Simulation summary

| Formula | Space group | expt. | Functional | Isotropic shear modulus [GPa] | Isotropic Young's modulus [GPa] | Isotropic Poisson's ratio | Elastic constant C11 [GPa] | Elastic constant C12 [GPa] | Elastic constant C13 [GPa] |
|---|---|---|---|---|---|---|---|---|---|
| normal spinel magnesium aluminate | - | shear modulus 108.2 GPa (300 K, isotropic average from single-crystal moduli), Young's modulus 260 GPa (ceramic), Poisson's ratio 0.26 (spinel, polycrystal), C11 292.5 GPa (spinel, single crystal, 298 K, adiabatic, natural crystal before heat treatment, resonance), C12 153 GPa (spinel, single crystal, 298 K) | optB88-vdW | 101 | 256 | 0.272 | 265 | 149 | 149 |
| rock-salt magnesium sulfide | Fm-3m, #225 | - | SCAN | 58.2 | 141 | 0.210 | 154 | 44.7 | 44.7 |
| zinc-blende InAs | F-43m | shear modulus 29.5 GPa (isotropic average of measured elastic constants), Young's modulus 74 GPa, Poisson's ratio 0.3, C11 82.39 GPa, C12 45.26 GPa | revTPSS | 25.3 | 65.5 | 0.293 | 74.6 | 41.7 | 41.7 |
| L12 Cu3Au | Pm-3m | C11 190.7 GPa (single crystal), C12 138.3 GPa (single crystal); Cu3Au (fcc, Fm-3m): Young's modulus 114.74 GPa (polycrystal) | revPBE | 42.3 | 114 | 0.353 | 162 | 113 | 113 |
| LiSAF | P-31c, #163 | Young's modulus 109 GPa (trigonal, 300 K) | BEEF-vdW | 29.4 | 75.5 | 0.282 | 96.4 | 34.9 | 40.7 |
| monoclinic indium tantalate | - | - | DFT (r2SCAN) | 76.1 | 202 | 0.323 | 274 | 158 | 157 |
| fluorite calcium fluoride | - | shear modulus 42.5 GPa (fluorite), Young's modulus 111 GPa (polycrystal, conventional grain size), Poisson's ratio 0.283 (298 K, adiabatic, Hill average of single-crystal elastic constants, ultrasonic), C11 164.4 GPa (cubic, single crystal, 298 K), C12 44.8 GPa (single crystal) | PBE+D3 | 39.8 | 103 | 0.290 | 160 | 42.8 | 42.8 |
| C16 Zr2Ni | I4/mcm, #140 | C11 159 GPa (CuAl2 (C16) type), C12 128.2 GPa (single crystal, 293 K), C13 85.7 GPa (single crystal, 293 K); Zr2Ni (I4/mcm): Young's modulus 76.82 GPa (polycrystal, film, nanoindentation) | PBE+D3 | 24.4 | 68.8 | 0.411 | 176 | 131 | 92.9 |
| rock-salt SnTe | Fm-3m | shear modulus 20.8 GPa (isotropic average of measured elastic constants), Young's modulus 51.2 GPa (ultrasonic pulse echo), Poisson's ratio 0.267 (isotropic average of measured elastic constants), C11 109.3 GPa (cubic, 293 K), C12 7.5 GPa (298 K) | HSEsol | 32.7 | 79.8 | 0.219 | 142 | -0.1 | -0.1 |
| 211 MAX phase Ta2AlC | - | shear modulus 121 GPa (polycrystal, experiment), Young's modulus 292 GPa (polycrystal, experiment), Poisson's ratio 0.2 (211 MAX phase) | HSE06+D3 | 141 | 350 | 0.241 | 380 | 151 | 145 |